## WRh3 (P63/mmc)
DFT-r2SCAN results
bulk modulus: 313 GPa

## Na2Mo3Te4 (P-1)
r²SCAN+rVV10 results
bulk modulus: 30 GPa

## Nd(IO3)3 (P21/c)
DFT-r2SCAN results
bulk modulus: 37 GPa

## La3Mg3Ir2Pd (P-62m)
DFT-r2SCAN results
bulk modulus: 77 GPa

## LaNaOS (P4/nmm)
optB88-vdW results
bulk modulus: 63 GPa

## Th3P4-type Nd3Te4
r²SCAN+rVV10 results
bulk modulus: 63 GPa

## Na3Br2Cl (Immm)
r²SCAN+rVV10 results
bulk modulus: 26 GPa

## orthorhombic MgGeN2 (Pna21)
r²SCAN+rVV10 results
bulk modulus: 165 GPa

## Rb2CeUN4 (P2/m)
DFT-r2SCAN results
bulk modulus: 91 GPa

## BaSr3Pt4Te4 (C2/m)
DFT-PBEsol results
bulk modulus: 67 GPa

## zinc-blende MgSe (F-43m), at 0.5 GPa
DFT-r2SCAN results
bulk modulus: 52 GPa
measured: MgSe (Fm-3m): bulk modulus 62.8 GPa (powder, energy-dispersive X-ray diffraction under pressure)

## ScAlO3 perovskite (Pnma)
SCAN results
bulk modulus: 236 GPa
measured: bulk modulus 218 GPa (isothermal equation of state from diffraction to 5.2 GPa)

## Zn4Sn5Sb6Te (F-43m)
r²SCAN+rVV10 results
bulk modulus: 49 GPa

## Y2CSe (R-3m)
DFT-r2SCAN results
bulk modulus: 103 GPa

## brownmillerite Ca2Al2O5
DFT-r2SCAN results
bulk modulus: 155 GPa

## BaCuGe3 (I4mm)
MACE-MPA-0 (machine-learned potential) results
bulk modulus: 56 GPa